First-principles data

[Stillinger-Weber (force field)] trigonal Hg2SSe in P3m1, +1.5% uniaxial strain along [0001]: E_strain = 1.267 meV/atom, longitudinal stress in uniaxial tension (+) or compression (−) = 1.020 GPa
[diffusion Monte Carlo on cohesion (with LDA's fixed nodes)] IO3 in R-3: E_coh (DMC) = 2.07 eV atom⁻¹
[HSE06] hexagonal NaNbS2 in P63/mmc: E_form = -1.39 eV atom⁻¹
[an optimally tuned hybrid with spin-orbit coupling] tetragonal LiBeAs in P4/nmm: computed bandgap energy = 1.70 eV
[PBE] monoclinic ZrCr2H in C2/m: cell volume per atom = 12.0 Å3/atom
[r2SCAN+rVV10] orthorhombic CdAlSiAs3 in C2221: lowest zone-center optical phonon frequency = 49 cm⁻¹, maximum phonon frequency ω_max at Γ (with NAC) = 419 cm⁻¹
[r²SCAN] monoclinic Ca(SCN)2 in C2/c: cell volume per atom = 17.3 Å3/atom; vs lab value: volume = 17.37 Å³/atom (diffraction)
[r2SCAN+rVV10] tetragonal In3Sb2As in I-4m2: density = 5.66 g cm⁻³, formation energy with respect to competing phases = 18 meV/atom, cohesive energy E_c = 3.00 eV atom⁻¹
[WC] SbAlP2 in P3m1: cell volume per atom = 25.2 Å3/atom
[r2SCAN+rVV10] rhombohedral CaSb2Se2S2 in R-3m: cell volume per atom = 25.5 Å3/atom
[r²SCAN] tetragonal NdY2O3Br3 in P4/nmm: cell volume per atom = 21.6 Å3/atom
[PBE] orthorhombic LiTaWO6 in Ima2: net magnetization = 0.00 μ_B/atom
[r²SCAN] perovskite CsCdF3: cell volume per atom = 17.9 Å3/atom
[PBE] cubic ErTmAu2 in Fm-3m: density = 13.44 g cm⁻³, formation energy with respect to competing phases = 18 meV/atom, Fermi-level density of states = 0.51 per eV per atom
[r²SCAN] trigonal ScMnBi2 in P-3m1: maximum atomic magnetic moment μ_max = 4.18 μB, magnetization = 0.46 T, magnitude of the spin polarisation of the Fermi-level density of states = 80 %, energy of the lowest non-ferromagnetic order relative to the ferromagnetic state = 72 meV per magnetic atom
[HSE06] tetragonal Ag3In3Te4I4 in P-4: computed bandgap energy = 1.71 eV
[r²SCAN] body-centered cubic Na, +3.38% shear strain between [110] and [001]: electronic DOS in a window of about ±0.2 eV centered on the Fermi energy = 0.444 states/eV per atom, average band velocity magnitude at E_F = 11.19 10⁵ m/s, direction-averaged ω_p = 6.121 eV, product of resistivity and electron mean free path, averaged over directions = 14.26 10⁻¹⁶ Ω m², E_strain = 0.495 meV/atom, shear stress τ = 0.158 GPa; vs lab value: unstrained Na (bcc, Im-3m): plasma energy = 5.71 eV (optical)
[r²SCAN] LuNi in Cmcm: formation energy with respect to competing phases = -44 meV/atom, Fermi-level density of states = 0.63 per eV per atom
[r²SCAN] tetragonal LuCdIn2 in P4/mmm: computed bandgap energy = 0.00 eV
[r²SCAN] trigonal ZnAlCl4 in P-3: computed bandgap energy = 3.85 eV
[r²SCAN] monoclinic Ag2RhSnSe4 in P2/m: E_form = -0.30 eV atom⁻¹
[PET-OMAD-S (machine-learned potential)] 3C-GaP: isotropic Poisson ratio (VRH) = 0.259, polycrystalline longitudinal sound velocity = 5.771 km/s, polycrystalline shear wave velocity = 3.291 km/s, θ_D from elastic constants = 400.5 K; vs lab value: Poisson's ratio = 0.305 (298 K), longitudinal speed of sound = 6.32 km/s (298 K), transverse speed of sound = 3.75 km/s, Debye temperature = 446 K (300 K)
[r²SCAN] monoclinic NbO(PO4) in Cc: electronic part of the relative permittivity (ε_el) = 3.69, lowest zone-center optical phonon frequency = 89 cm⁻¹, maximum phonon frequency ω_max at Γ (with NAC) = 1229 cm⁻¹, average frequency of the IR-active modes = 299 cm⁻¹
[HSE06] BaCdZnO3 in Imm2: computed minimum direct energy gap = 2.88 eV